Computed values

GaInN4Sc2 (space group R3m, rhombohedral)
functional: r²SCAN
unit-cell edge length a: 3.174 Å
lattice constant c: 30.78 Å
theoretical density: 6.132 g/cm^3
⟨dNN⟩: 2.217 Å

BiGaHRb (space group P3m1, trigonal), tellurium at the bismuth position (TeBi), 25% Te
functional: r²SCAN
unit-cell edge length a: 4.611 Å
lattice constant c: 6.112 Å
atomic volume change ΔΩ/Ω0: 1.229 %

chalcopyrite CuInTe2
functional: BEEF-vdW
unit-cell edge length a: 6.353 Å
lattice constant c: 12.767 Å
measured: a = 6.179, c = 12.36 Å (tetragonal)

Ge7SiSn4 (space group P3m1, trigonal), -3% biaxial strain in the (0001) plane
functional: r²SCAN
unit-cell edge length a: 4.061 Å
lattice constant c: 21.21 Å
theoretical density: 5.543 g/cm^3
⟨dNN⟩: 2.519 Å
shortest Sn–neighbor distance in the first coordination shell: 2.558 Å
distance from Sn to its farthest first-shell neighbor: 2.719 Å

Al2FeO4 (space group Fd-3m, cubic)
functional: HSE
unit-cell edge length a: 8.139 Å
measured: a = 8.12 Å (H1_1 (spinel type), diffraction)

Se2Si (space group P2_1/c, monoclinic), tellurium at the selenium position (TeSe) (site 3 of 4), 1 in 32
functional: r²SCAN+D3(BJ)
unit-cell edge length a: 6.329 Å
unit-cell parameter b: 17.01 Å
lattice constant c: 6.223 Å
average bond length at the dopant site (2 nearest neighbors): 2.492 Å
atomic volume change ΔΩ/Ω0: 1.223 %

C4Nb4Ti (space group I4/m, tetragonal)
functional: r²SCAN
unit-cell edge length a: 7.019 Å
lattice constant c: 4.483 Å
theoretical density: 7.029 g/cm^3
⟨dNN⟩: 2.094 Å
shortest C–neighbor distance in the first coordination shell: 2.083 Å
distance from C to its farthest first-shell neighbor: 2.325 Å

PbSn2ZnTe4 (space group P4mm), at 2 GPa
functional: r²SCAN
unit-cell edge length a: 4.394 Å
lattice constant c: 12.35 Å
theoretical density: 7.104 g/cm^3
⟨dNN⟩: 2.969 Å
shortest Sn–neighbor distance in the first coordination shell: 2.927 Å
distance from Sn to its farthest first-shell neighbor: 3.418 Å

Be12Pd (space group I4/mmm, tetragonal)
functional: r²SCAN
unit-cell edge length a: 7.256 Å
lattice constant c: 4.182 Å
measured: a = 7.271, c = 4.251 Å (ThMn12 type)

RhPb (space group P6/mmm)
functional: vdW-DF3-opt2
unit-cell edge length a: 5.710 Å
lattice constant c: 4.482 Å
measured: a = 5.678, c = 4.428 Å (CoSn type, X-ray diffraction)

Cd2MgSe4Zn (space group P-42m, tetragonal)
functional: GGA-PBEsol
unit-cell edge length a: 5.944 Å
lattice constant c: 5.921 Å
theoretical density: 5.003 g/cm^3
⟨dNN⟩: 2.516 Å

As3Mn4P (space group Pm, monoclinic)
functional: GGA-PBEsol
unit-cell edge length a: 5.337 Å
unit-cell parameter b: 3.294 Å
lattice constant c: 5.926 Å

Ge7Se6Te (space group C2/m, monoclinic), at 1.5 GPa
functional: r²SCAN
unit-cell edge length a: 17.35 Å
unit-cell parameter b: 3.982 Å
lattice constant c: 9.730 Å
theoretical density: 5.914 g/cm^3
⟨dNN⟩: 2.768 Å
shortest Se–neighbor distance in the first coordination shell: 2.741 Å

HfZrN2O (space group I4mm), +1.5% uniaxial strain along [110]
functional: r²SCAN
unit-cell edge length a: 4.029 Å
lattice constant c: 10.86 Å
theoretical density: 5.909 g/cm^3
⟨dNN⟩: 2.025 Å
shortest Hf–neighbor distance in the first coordination shell: 1.934 Å
distance from Hf to its farthest first-shell neighbor: 2.146 Å

In2PSb (space group P1, triclinic), germanium at the antimony position (GeSb) (site 2 of 2), 1 in 9
functional: r²SCAN
unit-cell edge length a: 6.191 Å
unit-cell parameter b: 7.566 Å
lattice constant c: 8.786 Å
average bond length at the dopant site (4 nearest neighbors): 2.630 Å
atomic volume change ΔΩ/Ω0: -1.131 %

MoS5SeSn2 (space group Cm, monoclinic)
functional: r²SCAN+rVV10
unit-cell edge length a: 13.18 Å
unit-cell parameter b: 3.555 Å
lattice constant c: 8.870 Å
theoretical density: 4.701 g/cm^3
⟨dNN⟩: 2.473 Å
conventional unit-cell parameter β: 103.2 deg

CsCu2BiCl6 (space group R-3), at 0.5 GPa
functional: r²SCAN
unit-cell edge length a: 6.818 Å
lattice constant c: 24.09 Å
theoretical density: 3.502 g/cm^3
⟨dNN⟩: 2.387 Å
shortest Cu–neighbor distance in the first coordination shell: 2.215 Å
distance from Cu to its farthest first-shell neighbor: 2.215 Å

strontianite (CO3Sr)
functional: SCAN
unit-cell edge length a: 5.933 Å
unit-cell parameter b: 5.092 Å
lattice constant c: 8.397 Å
measured: a = 5.997, b = 5.09, c = 8.358 Å (diffraction, on the paper's own axes)

LuNi (space group Pnma, orthorhombic)
functional: revPBE+D3
unit-cell edge length a: 6.749 Å
unit-cell parameter b: 4.056 Å
lattice constant c: 5.257 Å

Te4V5 (space group I4/m, tetragonal), at 3 GPa
functional: r²SCAN
remark: doubtful
unit-cell edge length a: 10.03 Å
lattice constant c: 3.905 Å
theoretical density: 6.468 g/cm^3
⟨dNN⟩: 2.770 Å
shortest V–neighbor distance in the first coordination shell: 2.765 Å
distance from V to its farthest first-shell neighbor: 2.845 Å

In2MgP2 (space group P6_3/mmc, hexagonal)
functional: r²SCAN
unit-cell edge length a: 3.936 Å
lattice constant c: 17.01 Å

SSeV (space group Cm, monoclinic)
functional: r²SCAN+D3(BJ)
unit-cell edge length a: 12.51 Å
unit-cell parameter b: 3.248 Å
lattice constant c: 5.613 Å
theoretical density: 4.754 g/cm^3
⟨dNN⟩: 2.395 Å
conventional unit-cell parameter β: 96.95 deg

orthorhombic F3Y
functional: BEEF-vdW
unit-cell edge length a: 6.209 Å
unit-cell parameter b: 6.989 Å
lattice constant c: 4.889 Å
measured: a = 6.367, b = 6.858, c = 4.393 Å (orthorhombic beta-F3Y type, 293 K, Pnma setting, X-ray diffraction, on the paper's own axes)

BaIrO6Pd (space group P312, trigonal)
functional: r²SCAN
unit-cell edge length a: 5.228 Å
lattice constant c: 5.767 Å

Ca2Ni2Zn (space group C2/m, monoclinic)
functional: r²SCAN
unit-cell edge length a: 6.658 Å
unit-cell parameter b: 8.742 Å
lattice constant c: 4.123 Å
theoretical density: 4.618 g/cm^3
⟨dNN⟩: 2.663 Å
average distance from Ni to its 10 nearest neighbors: 2.801 Å

Al5As8Ga3 (space group Cm, monoclinic), tin at the aluminum position (SnAl) (site 3 of 4), 1 in 20
functional: r²SCAN
unit-cell edge length a: 13.95 Å
unit-cell parameter b: 8.045 Å
lattice constant c: 6.970 Å
average bond length at the dopant site (4 nearest neighbors): 2.609 Å
atomic volume change ΔΩ/Ω0: 0.994 %

BIn2O12P3 (space group P6_3/m, hexagonal)
functional: vdW-DF-cx
unit-cell edge length a: 8.182 Å
lattice constant c: 7.814 Å
measured: a = 8.17, c = 7.737 Å (293 K, diffraction)

F5V (space group P4/n, tetragonal)
functional: r²SCAN+D3(BJ)
unit-cell edge length a: 6.000 Å
lattice constant c: 4.295 Å
theoretical density: 3.135 g/cm^3
⟨dNN⟩: 1.732 Å

AuI (space group C2/m, monoclinic)
functional: rVV10
unit-cell edge length a: 7.646 Å
unit-cell parameter b: 5.847 Å
lattice constant c: 6.396 Å
theoretical density: 7.613 g/cm^3
⟨dNN⟩: 2.668 Å
conventional unit-cell parameter β: 98.80 deg
measured: AuI (P42/ncm): density 8.25 g/cm³ (293 K, pycnometry)

CuIn3Lu4 (space group P4/mmm, tetragonal), +0.8% biaxial strain in the (001) plane
functional: r²SCAN
unit-cell edge length a: 3.436 Å
lattice constant c: 15.92 Å
theoretical density: 9.785 g/cm^3
⟨dNN⟩: 3.107 Å
shortest Cu–neighbor distance in the first coordination shell: 2.926 Å
distance from Cu to its farthest first-shell neighbor: 2.926 Å

MoSe8W3 (space group P-6m2, hexagonal), +2.4% biaxial strain in the (0001) plane
functional: r²SCAN+rVV10
unit-cell edge length a: 3.380 Å
lattice constant c: 25.99 Å
theoretical density: 8.258 g/cm^3
⟨dNN⟩: 2.547 Å
shortest Se–neighbor distance in the first coordination shell: 2.545 Å
distance from Se to its farthest first-shell neighbor: 2.548 Å

Mg2Zn3O5 (space group I-4m2), -2% biaxial strain in the (001) plane
functional: r²SCAN
unit-cell edge length a: 3.164 Å
lattice constant c: 23.38 Å
theoretical density: 4.608 g/cm^3
⟨dNN⟩: 1.963 Å
shortest Zn–neighbor distance in the first coordination shell: 1.970 Å
distance from Zn to its farthest first-shell neighbor: 1.975 Å